Computed values

K3Nb3V2O14 in P-3m1; r2SCAN+rVV10; volume 15 Å³/atom
beryllium fluoride in #15; r2SCAN meta-GGA; volume 11 Å³/atom; vs experiment: BeF2 (P6222): volume 12.43 Å³/atom (diffraction)
TaON in Pnma; r2SCAN meta-GGA; volume 9 Å³/atom; vs experiment: TaON (P21/c): volume 10.66 Å³/atom (diffraction)
LiNi2As2 in #139; r2SCAN meta-GGA; volume 15 Å³/atom
TiAgAl2 in #119; PET-OMat-S (machine-learned potential); volume 16 Å³/atom
o-LuFeO3; r2SCAN meta-GGA; volume 11 Å³/atom; vs experiment: volume 10.94 Å³/atom (diffraction)
CsVWO6 in P41; r2SCAN meta-GGA; volume 15 Å³/atom
ZrNbRu2Si2 in #6, under 2 GPa pressure; DFT (PBEsol); volume 15 Å³/atom
orthorhombic calcium fluoride; r2SCAN+rVV10; volume 12 Å³/atom; vs experiment: CaF2 (Fm-3m): volume 13.59 Å³/atom (diffraction)
Mg2ScAsO2 in #139, under 4 GPa pressure; PET-OMAD-S (machine-learned potential); volume 13 Å³/atom
BaTeCl6 in P63/m; r2SCAN+rVV10; volume 31 Å³/atom
AgPb2InS4 in #10; r2SCAN meta-GGA; volume 23 Å³/atom